Computed values

According to r2SCAN+rVV10, Rb2CuMnSe4 in Fddd has an E_f of -0.85 eV/atom.
At the MS-B86bl level, B2 calcium telluride shows an E_f of -1.38 eV/atom. Experiment gives CaTe (B1, Fm-3m) a formation enthalpy of -263.6 kJ/mol (298.15 K).
At the GGA-PBEsol level, YScTl2Te4 in P2/m shows an E_f of -0.96 eV/atom.
According to r2SCAN+rVV10, hexagonal As₂CdMgSe₂Sr₃ in P6₃mc has an E_f of -1.58 eV/atom.
According to r2SCAN+U, rhombohedral Ce₃K₄NaO₈ in R3̄m has an E_f of -2.75 eV/atom.
At the TM level, CdPt5As in P4/mmm shows an E_f of -0.25 eV/atom.
According to r²SCAN, monoclinic HfNa₂Te₃ in C2/m has an E_f of -1.11 eV/atom.
At the r²SCAN level, monoclinic AcCu₂H₆K in C2/c shows an E_f of -0.32 eV/atom.
According to LAK, Pt2AgAu5 in I4/mmm (remark: doubtful: it includes the strain energy of another functional's geometry) has an E_f of 0.04 eV/atom.
At the PET-OMat-S (machine-learned potential) level, K3MnCl5 in I4/mcm shows an E_f of -1.84 eV/atom.
According to r²SCAN, rhombohedral Cu₆Sr₂Zn₃ in R3̄c has an E_f of -0.09 eV/atom.
According to GGA-PBEsol, hexagonal La2O2S in P-3m1 has an E_f of -3.21 eV/atom. As measured, it has a formation enthalpy of -3.573 eV/atom (powder, average of compiled experimental values).